NaCa₄(BO₃)₃ (space group Ama2); r2SCAN; distance to the convex hull: 3 meV per atom; cohesion energy: 6.16 eV per atom; mass per unit volume: 3.09 g/cc [experiment: density = 3.056 g/cm³ (polycrystal, X-ray density, powder X-ray diffraction)]
Ca₂Pt₇AlAs₃ (space group I4̄m2); r2SCAN; modulus of the aluminum nuclear quadrupole coupling e²Qq/h: 1.04 MHz; highest zero-field quadrupole resonance frequency of the Al nuclei: 0.313 MHz
BeCdSi2As4 (space group I-4); r2SCAN; E_form: -0.21 eV per atom
SrAgTeBr (space group P4/nmm); HSE06; conduction-band effective mass: 0.20 m_0
MgCdHg₂Te₄ (space group I4̄2m), mercury-site gallium, substitution level 1/8; LDA; calculated widest DOS gap near the Fermi level E_F: 0.236 eV; calculated energy gap between occupied and unoccupied states: 0.000 eV
CuSiO₃·H₂O (space group R3̄); SCAN; cell volume per atom: 9.8 Å^3/atom [experiment: volume = 9.92 Å³/atom (diffraction)]
SnHg5S6 (space group P2/m); PET-OMat-S (machine-learned potential); E_form: -0.06 eV per atom
Rb7Au4H (space group C2/m); r2SCAN; average Bader charge of Rb: 0.70 e; average Bader charge of Au: -1.04 e; average Bader charge of H: -0.76 e
InGeTe2 (space group P4/mmm); r2SCAN; bulk modulus: 48 GPa
Pd₂InGa(110) surface (space group P4/mmm), d_slab = 8.7 Å; HSE06; calculated band gap: 0.00 eV
ZnCoPdO₄ (space group Imma); r²SCAN+U; per-axis rms displacement of Zn atoms from equilibrium at 298 K: 0.078 angstrom; per-axis rms displacement of Co atoms from equilibrium at 298 K: 0.072 angstrom; per-axis rms displacement of Pd atoms from equilibrium at 298 K: 0.056 angstrom; per-axis rms displacement of O atoms from equilibrium at 298 K: 0.074 angstrom
YScGa₃ (space group Cmcm); r2SCAN; 4p-projected electron count per Ga site in the occupied bands: 2.5; occupied Ga 4p band centre relative to E_F: -2.60 eV
BaPdAl (space group P2₁3); r2SCAN; modulus of elasticity in shear: 10.8 GPa; Young's modulus (Y): 30.2 GPa; Poisson ratio (ν): 0.39; mass per unit volume: 5.40 g/cc; bulk modulus: 47.9 GPa; elastic anisotropy index Aᵁ: 0.04
Zr4SnN3 (space group P63/mmc); r2SCAN; width of the hyperbolic frequency range: 0.00 eV; average interband contribution to Im(ε) in the 800–2500 nm range: 40
Sr2Zn2Ga (space group C2/m); r2SCAN; V_zz(Ga): 4.78 ×10²¹ V/m²; quadrupole asymmetry parameter for gallium: 0.37; modulus of the gallium nuclear quadrupole coupling e²Qq/h: 19.8 MHz; highest zero-field quadrupole resonance frequency of the Ga nuclei: 10.1 MHz
BiSe2 (space group C2/m); r²SCAN+rVV10; bulk modulus: 32 GPa
ScPd2Ga (space group P63/mmc); r2SCAN; bulk resistivity times mean free path along the axis where the product is largest: 15.4 ×10⁻¹⁶ Ω m²
K₃BiO₄(101̄) surface (space group P2/c); r2SCAN; surface formation energy: 0.36 J/m²
monoclinic Ga₂O₃, oxygen-site sulfur complexed with interstitial gallium; HSE06 (remark: S_O–Ga_i(+3) may not be converged); metastable (4+/3+) thermodynamic transition level above the valence band edge: 0.25 eV; metastable (4+/3+) thermodynamic transition level below the conduction band edge: 3.93 eV; metastable (3+/2+) thermodynamic transition level above the valence band edge: 3.89 eV; metastable (3+/2+) thermodynamic transition level below the conduction band edge: 0.29 eV
CdZnGe₂P₄ (space group I4̄), zinc-site aluminum, in the growth environment that most promotes this defect; r²SCAN with HSE06 band edges (remark: further charges may be stable); defect formation energy of the +1 charge state for E_F at the valence band edge: -0.69 eV
Y₆OsI₁₀ (space group P1̄); r²SCAN+rVV10; m_e* at 14° from [101̄]: 5.3 m_0; m_e* at 28° from [101]: 7.5 m_0; electron effective mass at 5° from the normal to the ac plane: 19 m_0
La2YZrO (space group P4/mmm); r²SCAN+rVV10; cell volume per atom: 25.0 Å^3/atom
RaSc(BO₃)F₂ (space group P6̄2c); an optimally tuned hybrid (PBE-based); tuned short-range Hartree–Fock exchange fraction: 32.7 %; quadratic spread of the Wannier function used to tune the functional: 1.12 Å²
Y₂HfIr₄Si₃ (space group P4̄m2); r2SCAN; C11: 260 GPa; C12: 147 GPa; C13: 136 GPa; C33: 278 GPa; C44: 55.0 GPa; C66: 108 GPa